Calculated properties

With r²SCAN+rVV10, we obtain for RhAu2Bi4 (space group C2/m, #12) an average volume per atom of 24.7 Å³ per atom. With r²SCAN+rVV10, we obtain for OsSbS (space group Fdd2, #43) (treated as non-magnetic) an average volume per atom of 18.5 Å³ per atom. Calculations on Ga3AlSb4 (space group Amm2, #38) (uniaxial strain ε = +2.4% along [001]) with HSE yield an average volume per atom of 29.3 Å³ per atom. Calculations on NbMoSeTe3 (space group P-6m2) (-0.75% uniaxial strain along [1-100]) with rev-vdW-DF2 yield an average volume per atom of 24.5 Å³ per atom. Calculations on CuSn2Sb3 (space group Cm, #8) (+0.5% isotropic strain within the (001) plane) with PET-OMat-S (machine-learned potential) yield an average volume per atom of 32.8 Å³ per atom. Calculations on CaV5O7 (space group P21/c) with r²SCAN+U yield an average volume per atom of 10.4 Å³ per atom. With r²SCAN+rVV10, we obtain for Sn2SbSe3 (space group Immm, #71) an average volume per atom of 26.6 Å³ per atom. As measured, Nb (Im-3m) has a volume of 17.98 Å³/atom (diffraction). With r²SCAN, we obtain for hexagonal close-packed niobium an average volume per atom of 18.5 Å³ per atom. With PET-MAD-S 1.6+D3(BJ) (machine-learned potential), we obtain for diphosphorus trisulfide (space group P2_1/c, #14) an average volume per atom of 22.6 Å³ per atom. Calculations on Li2BaMo2O8 (space group C2/c, #15) with r²SCAN yield an average volume per atom of 16.5 Å³ per atom. With r²SCAN+rVV10, we obtain for Zr2BCl2 (space group R-3m, #166) an average volume per atom of 19.2 Å³ per atom. Calculations on LaMn2Al10 (space group Cmcm, #63) with r²SCAN yield an average volume per atom of 16.7 Å³ per atom.